{"formula": "Ga4CoTbGe", "sg": "P4/mmm", "xc": "r²SCAN", "atomic volume [Å3/atom]": 17.1}
{"formula": "NbYO4", "sg": "P2/c", "case": "under uniaxial strain of +2.4% in the [100] direction", "xc": "CHGNet 0.3.0 (machine-learned potential)", "atomic volume [Å3/atom]": 12.8, "measured": "unstrained NbYO4 (C2/c): volume 12.36 Å³/atom (diffraction)"}
{"formula": "CoV2O6·4H2O", "sg": "C2/c", "xc": "r2SCAN+U", "atomic volume [Å3/atom]": 10.2}
{"formula": "L12 LiAu3", "xc": "HSE", "atomic volume [Å3/atom]": 16.4, "measured": "volume 15.68 Å³/atom (diffraction)"}
{"formula": "Au4Pd3Y2", "sg": "C2/m", "xc": "r²SCAN", "atomic volume [Å3/atom]": 18.4}
{"formula": "VS", "sg": "P-6m2", "xc": "PET-OMAD-S (machine-learned potential)", "atomic volume [Å3/atom]": 12.7, "measured": "VS (P63/mmc): volume 14.21 Å³/atom (diffraction)"}
{"formula": "gamma-CuI", "xc": "r2SCANh", "atomic volume [Å3/atom]": 27.5, "measured": "volume 29.08 Å³/atom (diffraction)"}
{"formula": "SnI4O12", "sg": "P-1", "xc": "r2SCAN+rVV10", "atomic volume [Å3/atom]": 15.3, "measured": "volume 15.65 Å³/atom (296 K, diffraction)"}
{"formula": "Ti3HfC2N2", "sg": "R-3m", "xc": "HSE", "atomic volume [Å3/atom]": 10.3}
{"formula": "Co5Pt2Fe3", "sg": "P4/mmm", "xc": "SevenNet-l3i5 (machine-learned potential)", "atomic volume [Å3/atom]": 12.1}
{"formula": "Y5Ge2Sb", "sg": "I4/mcm", "xc": "r²SCAN", "atomic volume [Å3/atom]": 26.2}
{"formula": "Ni4Ca3Si4", "sg": "Immm", "xc": "r²SCAN", "atomic volume [Å3/atom]": 17.1}
{"formula": "ScGaB2N4", "sg": "Cmmm", "xc": "r²SCAN", "atomic volume [Å3/atom]": 8.4}
{"formula": "LN-type TiZnO3", "case": "under uniaxial strain of +3.6% in the [0001] direction", "xc": "PET-OMAD-S (machine-learned potential)", "atomic volume [Å3/atom]": 10.4}
{"formula": "Y2CoIr2Rh", "sg": "C2/m", "xc": "r²SCAN", "atomic volume [Å3/atom]": 17.0}
{"formula": "FeTb2C4", "sg": "Ibam", "xc": "r²SCAN", "atomic volume [Å3/atom]": 13.0}
{"formula": "InSc2Si", "sg": "Amm2", "xc": "r²SCAN", "atomic volume [Å3/atom]": 21.2}
{"formula": "Al3Ga3In2As8", "sg": "P3m1", "case": "P3m1 site ordering, fraction of unlike pairs = 30%", "xc": "GGA-PBEsol", "atomic volume [Å3/atom]": 24.1}
{"formula": "BiMg2GaO6", "sg": "R3", "xc": "r²SCAN", "atomic volume [Å3/atom]": 11.0}
{"formula": "BaMgZrSe4", "sg": "P4/nbm", "xc": "GGA-PBEsol", "atomic volume [Å3/atom]": 31.0}
{"formula": "NiTiZrHf", "sg": "I4/mmm", "xc": "r²SCAN", "atomic volume [Å3/atom]": 17.8}
{"formula": "V2Li2SeTe3", "sg": "P3m1", "case": "pressurized to 4 GPa", "xc": "r²SCAN", "atomic volume [Å3/atom]": 19.3}
{"formula": "TiLuO3Br", "sg": "C2/m", "xc": "r²SCAN", "atomic volume [Å3/atom]": 15.2}
{"formula": "C8H14N2O7S2", "sg": "P2/c", "xc": "r2SCAN+rVV10", "atomic volume [Å3/atom]": 10.0}